Calculated properties

In experiments on PdCrO2 (R-3m), the ordered moment is 2.2 μB (delafossite, single crystal, for Cr, 2 K, single-crystal neutron diffraction). We ran HSE06 on PdCrO2 in R-3m, no. 166 and found that its maximum absolute local magnetic moment on Cr (atomic-sphere integration) is 2.43 Bohr magnetons. We ran HSE06 on AgNiNpO6 in P-31c and found that its maximum absolute local magnetic moment on Ni (atomic-sphere integration) is 1.47 Bohr magnetons, its maximum absolute local magnetic moment on Ag (atomic-sphere integration) is 0.67 Bohr magnetons and its maximum absolute local magnetic moment on O (atomic-sphere integration) is 0.15 Bohr magnetons. We ran HSE06 on Sr6Co3ScO12 in P1, no. 1 and found that its maximum absolute local magnetic moment on Co (atomic-sphere integration) is 3.03 Bohr magnetons and its maximum absolute local magnetic moment on O (atomic-sphere integration) is 0.15 Bohr magnetons. We ran HSE06 on FeCoAlSi in Pmmm and found that its maximum absolute local magnetic moment on Co (atomic-sphere integration) is 1.02 Bohr magnetons and its maximum absolute local magnetic moment on Fe (atomic-sphere integration) is 0.80 Bohr magnetons. We ran HSE06 on Pu2TiF8 in C2/m and found that its maximum absolute local magnetic moment on Pu (atomic-sphere integration) is 4.49 Bohr magnetons and its maximum absolute local magnetic moment on Ti (atomic-sphere integration) is 1.17 Bohr magnetons. When C14H24Cu2O18 in P-1, no. 2 is calculated with HSE06, the maximum absolute local magnetic moment on Cu (atomic-sphere integration) is 0.78 Bohr magnetons. When Rb2NaCrI6 in C2/m, no. 12 is calculated with HSE06, the maximum absolute local magnetic moment on Cr (atomic-sphere integration) is 3.22 Bohr magnetons. We ran HSE06 on LaMn3Cr4O12 in Im-3 and found that its maximum absolute local magnetic moment on Mn (atomic-sphere integration) is 3.37 Bohr magnetons and its maximum absolute local magnetic moment on Cr (atomic-sphere integration) is 2.41 Bohr magnetons.